First-principles data

At the PET-OMAD-S (machine-learned potential) level, Heusler InCu₂Ti shows a volume per atom of 14.6 A^3/atom. Experiment gives it a volume of 15.05 Å³/atom (diffraction).
According to r2SCAN, LuMgRh4Bi2 (R-3m) has a volume per atom of 17.8 A^3/atom.
According to PBEsol, defect chalcopyrite zinc gallium telluride (I4̄, no. 82) has a volume per atom of 29.6 A^3/atom.
At the PBE+D3 level, Zn₂MgO₃ (P3m1, no. 156) shows a volume per atom of 12.3 A^3/atom.
According to PET-OMat-S (machine-learned potential), rhombohedral Sb (R-3m) (at 1.5 GPa) has a volume per atom of 30.8 A^3/atom. When Sb (R-3m) at ambient pressure is measured, the volume is 30.21 Å³/atom (299 K, diffraction).
At the r2SCAN+rVV10 level, HgTl₂F₄ (Cmmm, no. 65) shows a volume per atom of 22.5 A^3/atom.
At the r2SCAN+rVV10 level, Na4Li2PbO5 (I4mm) shows a volume per atom of 11.8 A^3/atom.
According to MS2, rock-salt zirconium(III) nitride (Fm3̄m, no. 225) (at a pressure of 10 GPa) has a volume per atom of 11.5 A^3/atom. In experiments on ZrN (Fm-3m) at ambient pressure, the volume is 11.99 Å³/atom (diffraction).
According to r2SCAN+rVV10, RuPo₂ (C2/m, no. 12) has a volume per atom of 26.3 A^3/atom.
According to PBEsol, ordered PbSe₀.₅S₀.₅ (P4/mmm, no. 123) has a volume per atom of 27.2 A^3/atom.
At the Tersoff (force field) level, gallium monoarsenide (GaAs) (at a pressure of 3 GPa) shows a volume per atom of 21.7 A^3/atom. Experiment gives GaAs (F-43m) at ambient pressure a volume of 22.59 Å³/atom (diffraction).
According to r2SCAN+rVV10, cupric telluride (CuTe) (F4̄3m, no. 216) has a volume per atom of 24.5 A^3/atom. Measurements on CuTe (Pmmn) find a volume of 22.45 Å³/atom (diffraction).
At the r2SCAN level, TaHfC₂ (P6̄m2, no. 187) shows a volume per atom of 13.8 A^3/atom.
According to r2SCAN, NbCo7 (Fm-3m) has a volume per atom of 11.5 A^3/atom.
According to rev-vdW-DF2, Ti₂NbHfO₈ (Pmmm, no. 47) (at a pressure of 4 GPa) has a volume per atom of 11.2 A^3/atom.
According to PBE, gallium(III) antimonide (GaSb) has a volume per atom of 30.0 A^3/atom.
At the r2SCAN+U level, rubidium ferrate(VI) (Rb₂FeO₄) (P3̄m1, no. 164) shows a volume per atom of 19.1 A^3/atom.
According to r2SCAN, Sn₂Mg₂ScLi (P4̄m2, no. 115) has a volume per atom of 25.6 A^3/atom.
At the r2SCAN level, BeTa₂ (I4/mcm, no. 140) shows a volume per atom of 14.8 A^3/atom.
At the GFN1-xTB (tight binding) level, CuAu-ordered GaP₀.₅As₀.₅ ((001) in-plane biaxial strain of +2.25%) shows a volume per atom of 23.7 A^3/atom.
According to r2SCAN, Pd₃Ca₂Ge (R3̄m, no. 166) has a volume per atom of 18.7 A^3/atom.
According to LDA, KPb2AsF2 (P-6m2) (at 2 GPa) has a volume per atom of 21.0 A^3/atom.
At the r2SCAN level, Li₂Sb (Pmmn, no. 59) shows a volume per atom of 19.6 A^3/atom. In the lab, Li2Sb (P-62c) shows a volume of 19.83 Å³/atom (diffraction).
According to r2SCAN, VTi₂C₃ (Immm, no. 71) has a volume per atom of 9.7 A^3/atom.
According to PBE, disilver telluride (Ag₂Te) (R3, no. 146) has a volume per atom of 50.4 A^3/atom. Experimentally, Ag2Te (P21/c) has a volume of 22.61 Å³/atom (diffraction).
At the rev-vdW-DF2 level, NH₄OF₅ (Fmm2, no. 42) shows a volume per atom of 12.2 A^3/atom.
According to r2SCANh, TlSr2TaO6 (I4/m) has a volume per atom of 13.9 A^3/atom.
According to r2SCAN+U, FeMg₃O₄ (R3̄m, no. 166) has a volume per atom of 9.5 A^3/atom.
At the PBE level, AlPt₂Y (Pnma, no. 62) shows a volume per atom of 18.5 A^3/atom.
According to r2SCAN+rVV10, PdK₂Sb₂ (Cmcm, no. 63) has a volume per atom of 32.0 A^3/atom.
According to PBE, Zr₃Lu (Pm3̄m, no. 221) has a volume per atom of 24.3 A^3/atom.
At the r2SCAN level, Co₃Li₂ (P4/nmm, no. 129) shows a volume per atom of 13.6 A^3/atom.